Sr3Ca3As4P2 (P-62m, #189), free carriers (electrons) | HSE06 + spin-orbit coupling | highest power factor over relaxation time (300 K) 11 ×10¹⁰ W/(m K² s) | highest power factor over relaxation time (600 K) 38 ×10¹⁰ W/(m K² s) | highest power factor over relaxation time (900 K) 73 ×10¹⁰ W/(m K² s)
CaTa4O8 (Cm, #8) | r2SCAN | elastic constant (C11) 343 GPa | elastic constant (C12) 125 GPa | elastic constant (C13) 129 GPa | elastic constant (C22) 360 GPa | elastic constant (C23) 121 GPa | elastic constant (C33) 332 GPa
K4Cu3MgF12 (Cmmm) | r2SCAN+U | energy above hull 24 meV/atom | density 3.84 g/cm³
BaBiAlS4 (P21/m, #11), p-type conduction | r2SCAN + spin-orbit coupling | highest power factor over relaxation time (300 K) 13 ×10¹⁰ W/(m K² s) | highest power factor over relaxation time (600 K) 21 ×10¹⁰ W/(m K² s) | highest power factor over relaxation time (900 K) 29 ×10¹⁰ W/(m K² s)
Y2Co3Ru3B4 (P2/m, #10) | r2SCAN | states at the Fermi level per eV per atom of its element (Y 4d) 0.34 | states at the Fermi level per eV per atom of its element (Co 3d) 0.60 | states at the Fermi level per eV per atom of its element (Ru 4d) 0.56 | states at the Fermi level per eV per atom of its element (B 2p) 0.19
Sr2La3Sn4 (P21/c, #14) | r2SCAN | mean Bader basin volume (Sr) 23.3 Å³ | mean Bader basin volume (La) 26.9 Å³ | mean Bader basin volume (Sn) 46.6 Å³
C13H11ClN2O2 (P-1) | HSE06 | computed band gap 4.20 eV
SrFeIrO6 (P312, #149) | r2SCAN+U and PBEsol+U | largest longitudinal e 0.22 C/m² | largest longitudinal d 5.9 pC/N | largest shear d 19.1 pC/N | size of hydrostatic d 0.0 pC/N | largest longitudinal g 19.2 mV m/N | largest thickness coupling k2 0.1 %
B4N2PAs (P3m1, #156) | PET-OMat-S (machine-learned potential) | lowest optical phonon at the zone centre (negative if imaginary) 129.6 cm⁻¹
In(IO3)2(OH)·H2O (P-1) | r2SCAN+rVV10 | formation energy -0.87 eV/atom
ordered RuGe0.5Si0.5 (P21, #4) | r2SCAN | formation energy -0.45 eV/atom
In3SnO6 (R-3, #148) | r2SCAN | rms displacement along one axis at 0 K (In) 0.034 Å | rms displacement along one axis at 0 K (Sn) 0.032 Å | rms displacement along one axis at 0 K (O) 0.058 Å
Zr2V4Sn3C3 (C2/c, #15) | r2SCAN | sizes of spin moments (with spin-orbit coupling, V) 0.75 μB
Mg2Hg (Pnma) | r2SCAN | bulk modulus 52 GPa
CuMg14AlO16 (Pmmm) | r2SCAN | bulk over shear modulus 1.37 | longitudinal sound speed 9.29 km/s | transverse sound speed 5.65 km/s | mean sound speed 6.24 km/s | Debye temperature 884 K | minimum lattice thermal conductivity 2.6 W/(m K)
SrPdAg (Cmcm, #63) | r2SCAN | mean Bader charge (Sr) 1.32 e | mean Bader charge (Pd) -0.94 e | mean Bader charge (Ag) -0.38 e
KNdO2 (R-3m, #166) | HSE06 | formation energy -2.66 eV/atom
Cs3ScNp2Se6 (C2/m) | r2SCAN+rVV10 | electron mass (along b) 0.35 m_e | electron mass (at 3° from a) 0.36 m_e | electron mass (at 3° from the normal to the ab plane) 0.71 m_e
V6O13 (C2/m, #12) | B3LYP | bulk modulus 155 GPa
skutterudite IrSb3 | PBEsol | formation energy -0.33 eV/atom; vs lab value: formation enthalpy -182 kJ/mol (powder, high-temperature direct synthesis calorimetry)
ordered Hf0.5Zr0.5C (P4/mmm, #123) | r2SCAN | plasma frequency 3.21 eV | rms Fermi velocity 6.45 ×10⁵ m/s | resistivity times mean free path 32.4 ×10⁻¹⁶ Ω m² | lowest plasma frequency 3.15 eV | highest plasma frequency 3.32 eV | resistivity times mean free path along best axis 29.1 ×10⁻¹⁶ Ω m²
ordered Sc0.6In0.4N (Immm, #71), biaxial ε∥ = -1.5%, (100) plane | r2SCAN | static dielectric constant 38.8
Y4C2Se (R-3m, #166) | r2SCAN+rVV10 | volume 21.6 Å³/atom
C22H12S2 (P21), at 6 GPa | rMS-RPBEl | hole mass (harmonic mean over directions) 1.744 m_e
Mo2Al13 (P-1, #2) | r2SCAN | formation energy -0.10 eV/atom
Tl3Cd8In2Te5F11 (P-4m2, #115) | r2SCAN+rVV10 | net magnetic moment 0.00 μB/atom
orthorhombic ZnSb | r2SCAN | formation energy -0.07 eV/atom; vs lab value: formation enthalpy -3.5 kcal/mol (298 K)
BaGeOF4 (Pbcm) | r2SCAN | electron mass (along c) 0.44 m_e | electron mass (along b) 0.63 m_e | electron mass (along a) 0.75 m_e
LaIr2O6 (P-31m), neutral O vacancy, 27-atom cell | r2SCAN | largest shift of a host atom 0.178 Å
GaSiP3 (Pnma, #62) | r2SCAN | plasma frequency 0.39 eV | rms Fermi velocity 2.10 ×10⁵ m/s | resistivity times mean free path 726 ×10⁻¹⁶ Ω m² | lowest plasma frequency 0.25 eV | highest plasma frequency 0.45 eV | resistivity times mean free path along best axis 547 ×10⁻¹⁶ Ω m²
LaYPd2As2 (P-3m1, #164) | r2SCAN | shear modulus 42.5 GPa | Young's modulus 112 GPa | Poisson ratio 0.32 | density 7.71 g/cm³ | hydrostatic bulk modulus 101 GPa | universal anisotropy index 0.49
Ta3RhBe8 (P3m1, #156) | r2SCAN | permittivity at 633 nm (ε1) -0.53 | permittivity at 633 nm (ε2) 24